First-principles data

We ran rev-vdW-DF2 on PtPS in Pbcn and found that its volume is 18.8 Å³/atom.

When Ba3Ag8In3 in C2/m is calculated with r2SCAN, the volume is 25.9 Å³/atom.

When the titanium tungsten oxide TiWO₅ in Cm is calculated with PBEsol, the volume is 13.1 Å³/atom.

When the Ta-In compound Ta₅In₃ in Cmmm is calculated with r2SCAN, the volume is 19.0 Å³/atom.

We ran r2SCAN on the niobium manganese gallium carbide Nb₂Mn₄Ga₃C₃ in C2/c and found that its volume is 12.4 Å³/atom.

We ran r²SCAN+D3(BJ) on C₁₄H₁₄N₄O₆ in P-1 (ε_[100] = -1.5%, uniaxial) and found that its volume is 8.6 Å³/atom. As measured, unstrained C14H14N4O6 (P-1) has a volume of 9.58 Å³/atom (150 K, diffraction).

We ran PET-OMAD-S (machine-learned potential) on CuSi₂P₃ in Imm2 (under biaxial strain of -1% in the (100) plane) and found that its volume is 17.5 Å³/atom.

We ran r²SCAN+D3(BJ)-ATM on Ga₂Al₂PAs₃ in Pmm2 and found that its volume is 22.0 Å³/atom.

We ran OFR2 on the Ru-Ga compound RuGa₂ in Fddd and found that its volume is 13.9 Å³/atom.

When MgSc2Se4 in R-3m is calculated with r²SCAN+rVV10, the volume is 27.4 Å³/atom.

When tI32-BaGe₃ is calculated with MACE-MPA-0 (machine-learned potential), the volume is 25.4 Å³/atom.

When the La-Pd-Cu compound La₂PdCu₃ in Fmmm is calculated with r2SCAN, the volume is 21.1 Å³/atom.

We ran r2SCAN on the scandium zirconium antimonide ScZrSb in I4/mmm (spin-unpolarized) and found that its volume is 23.1 Å³/atom.

When Ba₁₅MgO₄F₂₄ in Cm is calculated with PBE0, the volume is 21.1 Å³/atom.

When the strontium calcium nickel fluoride SrCaNiF₆ in P-31c is calculated with r²SCAN+U, the volume is 15.3 Å³/atom.

When SnZn₃SSe₃ in P3m1 is calculated with r2SCAN, the volume is 24.8 Å³/atom.

We ran r2SCAN on V2IrPt8 in C2/m and found that its volume is 14.8 Å³/atom.

We ran sX-LDA on InGa2AlAs4 in I-42m and found that its volume is 23.3 Å³/atom.

When Gd₆C₃Cl₅ in C2/m is calculated with r2SCAN, the volume is 22.1 Å³/atom. When Gd6C3Cl5 (C2/m) is measured, the volume is 22.19 Å³/atom (diffraction).

When the cobalt nickel aluminum germanide Co₃NiAlGe₃ in R3 is calculated with r2SCAN, the volume is 12.0 Å³/atom.

When Sc3Pd2Au in P4/mmm is calculated with LDA, the volume is 17.4 Å³/atom.

When the barium strontium titanium oxide Ba₇SrTi₈O₂₄ in I4mm is calculated with r2SCAN, the volume is 12.8 Å³/atom.

When K₃Po₂ in C2/c is calculated with r²SCAN+rVV10, the volume is 39.8 Å³/atom.

When Zr2Ti2VMn5Ni2 in Cm is calculated with r2SCAN, the volume is 15.1 Å³/atom.